DFT results

Calculations on C17H15NO4 in P1 with HSE06+D3(BJ) yield a theoretical smallest direct gap of 3.541 eV and a hole mass (harmonic mean over directions) of 3.704 m_e.

Calculations on ordered Ag₂GeS₂Te₀.₅Se₀.₅ in Cm, monoclinic with DFT-HSE06 yield a theoretical smallest direct gap of 1.441 eV.

With DFT-HSE06, we obtain for Cs₂MgSnSe₄ in I4̄2m, tetragonal a theoretical smallest direct gap of 2.930 eV and a hole mass (harmonic mean over directions) of 0.719 m_e.

With DFT-HSE06, we obtain for Li₃VO₄ (lithium orthovanadate) in I4̄2m, tetragonal a theoretical smallest direct gap of 5.811 eV. Experiment gives Li3VO4 (Pmn21) an optical gap of 3.87 eV (single crystal, UV-visible transmission edge).

With DFT-HSE06, we obtain for Sc3InN4 in Pm-3m (at 1.5 GPa) a theoretical smallest direct gap of 1.787 eV.

With DFT-HSE06, we obtain for KNa2SbSe3S in Cm a theoretical smallest direct gap of 2.248 eV.

Calculations on LuNa₂GaS₄ in I4̄, tetragonal with DFT-HSE06 yield a theoretical smallest direct gap of 4.319 eV.

With HSE06+D3(BJ), we obtain for GeBiTe₃ in R3̄, rhombohedral (lattice fixed to that of GeSbTe₃) a theoretical smallest direct gap of 0.589 eV.

Calculations on La2CI2 in P-3m1 (on the lattice of Y2CI2) with HSE12s yield a theoretical smallest direct gap of 0.653 eV.

Calculations on ordered Hg₀.₂₅Cd₀.₇₅S₀.₈₇₅Se₀.₁₂₅ in P3m1, trigonal with r2SCAN0 yield a theoretical smallest direct gap of 2.169 eV and a median energy of the optical transitions of 7.318 eV.

Calculations on YIn₂BiTe₄ in P2/m, monoclinic with DFT-HSE06 (remark: doubtful: the gap is so narrow that the bands may be crossed or inverted) yield a theoretical smallest direct gap of 0.835 eV.

Calculations on La₂SH₄ in R3̄m, rhombohedral with r2SCAN+SOC yield a theoretical smallest direct gap of 2.428 eV.